DFT results

Calculations on Ag2HgSnSTe3 [Cm, monoclinic] (under biaxial strain of -1.6% in the (010) plane) with PBEsol0 (remark: doubtful) yield a calculated band gap of 0.84 eV.
With r2SCAN, we obtain for MgZrN2 [R-3m, rhombohedral] a calculated band gap of 1.45 eV.
With r2SCAN+rVV10, we obtain for the (11-20) Ti2Fe3Sb2 surface [R3m, rhombohedral] (10.4 Å thick) (remark: doubtful: the gap is so narrow that the bands may be crossed or inverted) a calculated band gap of 0.11 eV.
With HSE06, we obtain for calcium nitride [P63/mmc, hexagonal] a calculated band gap of 1.56 eV. Experimentally, Ca3N2 (α, anti-bixbyite, Ia-3) has a band gap of 1.55 eV.
With r2SCAN, we obtain for LiPuAg2Sb2 [P-3m1] a calculated band gap of 0.00 eV.
With HSE06, we obtain for tetragonal yttrium dicarbide [I4/mmm, tetragonal] (ε_[110] = +2%, uniaxial) a calculated band gap of 0.00 eV. Experiment gives unstrained YC2 (CaC2 type (C11a), body-centred tetragonal, I4/mmm) a band gap of 0 eV (a metal, no gap).
With B3LYP, we obtain for BaSrLa2I10 [C2, monoclinic] a calculated band gap of 3.65 eV.
Calculations on luzonite Cu3AsS4 (ε_[100] = +1%, uniaxial) with HSE06 (remark: doubtful) yield a calculated band gap of 1.17 eV. Measurements on unstrained Cu3AsS4 (I-42m) find a band gap of 1.2 eV.
With HSE06, we obtain for LiDyO2 [Pnma] (remark: 4f levels left out) a calculated band gap of 6.29 eV.
With HSE06, we obtain for Ag2CdSnTe2Se2 [Fmm2] a calculated band gap of 0.41 eV.
With HSE06, we obtain for Na2NdAcTe4 [P2/m] (remark: 4f levels left out) a calculated band gap of 1.97 eV.
Calculations on Hf6In2S [Fm-3m, cubic] with r2SCAN yield a calculated band gap of 0.17 eV.